RuCuZn2 (Fm-3m) by PBEsol => average volume per atom 12.8 Å3/atom
Ge4N4SO (Cm) by r2SCAN => average volume per atom 14.6 Å3/atom
ScAlO<sub>3</sub> (No. 11) by LDA => average volume per atom 11.5 Å3/atom; vs experiment: ScAlO3 (Pnma): volume 9.30 Å³/atom (diffraction)
Ni<sub>2</sub>PdGe<sub>4</sub> (No. 166) by r2SCAN => average volume per atom 15.2 Å3/atom
WO<sub>3</sub> (No. 9) by r2SCAN+U => average volume per atom 16.9 Å3/atom; vs experiment: WO3 (P21/c): volume 13.22 Å³/atom (diffraction)
Bi<sub>2</sub>OS<sub>2</sub> (No. 72) by LDA => average volume per atom 21.0 Å3/atom
K<sub>2</sub>Cu(SeO<sub>4</sub>)<sub>2</sub>·6H<sub>2</sub>O Tutton's salt by r2SCAN+U+rVV10 => average volume per atom 10.7 Å3/atom; vs experiment: volume 11.05 Å³/atom (85 K, diffraction)
Ta<sub>6</sub>W<sub>5</sub>Ir (No. 71) by r2SCAN => average volume per atom 16.6 Å3/atom
Rb<sub>3</sub>Ca<sub>2</sub>Mo<sub>2</sub>O<sub>8</sub>(AsO<sub>4</sub>) (No. 15) by r2SCAN => average volume per atom 17.5 Å3/atom
ZrCoIrIn (No. 216) by r2SCAN => average volume per atom 16.6 Å3/atom
Y<sub>6</sub>CP<sub>2</sub> (No. 14) by r2SCAN => average volume per atom 24.0 Å3/atom
LaVO<sub>4</sub> (No. 14) by r2SCAN => average volume per atom 13.9 Å3/atom; vs experiment: volume 13.90 Å³/atom (293 K, diffraction)
TaPt (Pmma) by HSE06 => average volume per atom 16.1 Å3/atom
C<sub>5</sub>H<sub>5</sub>N<sub>3</sub>O (No. 14) by r2SCAN+rVV10 => average volume per atom 9.1 Å3/atom; vs experiment: volume 9.62 Å³/atom (10 K, diffraction)
Ni2In-type MnPtGa by optB88-vdW => average volume per atom 15.1 Å3/atom; vs experiment: volume 15.08 Å³/atom (diffraction)
μ-Ta<sub>7</sub>Fe<sub>6</sub> by PBEsol => average volume per atom 14.1 Å3/atom
C<sub>13</sub>H<sub>15</sub>NO<sub>6</sub> (No. 2) by r2SCAN+rVV10 => average volume per atom 9.1 Å3/atom
La5NiIn2 (Pbam) by r2SCAN => average volume per atom 31.6 Å3/atom
SmVSb3 (Pbcm), no spin by r2SCAN => average volume per atom 24.4 Å3/atom
SnGe<sub>8</sub>Pb<sub>3</sub> (No. 25) by HSEsol => average volume per atom 27.3 Å3/atom
MnTi<sub>5</sub>Se<sub>10</sub> (No. 2) by r2SCAN => average volume per atom 21.8 Å3/atom
PdPtIn3Ga (Cmme), 1 + 1 superlattice by PBEsol => average volume per atom 20.5 Å3/atom
LaBiS (No. 129) by r2SCAN+rVV10 => average volume per atom 27.7 Å3/atom
Sr<sub>2</sub>Ag<sub>6</sub>Zn<sub>3</sub> (No. 167) by r2SCAN => average volume per atom 20.9 Å3/atom
Sc<sub>5</sub>Se<sub>7</sub> (No. 12) by r2SCAN+rVV10 => average volume per atom 21.9 Å3/atom
Na<sub>3</sub>LiAg<sub>4</sub>F<sub>8</sub> (No. 12) by r2SCAN => average volume per atom 12.7 Å3/atom
AuAlSe<sub>2</sub>O<sub>8</sub> (No. 12) by r2SCAN => average volume per atom 14.9 Å3/atom
BeO (No. 223), at 5 GPa by PBEsol+D3(BJ) => average volume per atom 8.2 Å3/atom; vs experiment: BeO (P63mc) at ambient pressure: volume 6.90 Å³/atom (diffraction)
Mg<sub>4</sub>Au<sub>3</sub>Ge (No. 166) by PET-MAD-S 1.6 (machine-learned potential) => average volume per atom 17.9 Å3/atom
YPdZn (No. 189) by r2SCAN => average volume per atom 19.5 Å3/atom
Pd<sub>2</sub>Se<sub>3</sub> (No. 166) by optB86b-vdW => average volume per atom 19.6 Å3/atom
TlMnCl3 (Pnma) by r2SCAN+U => average volume per atom 25.3 Å3/atom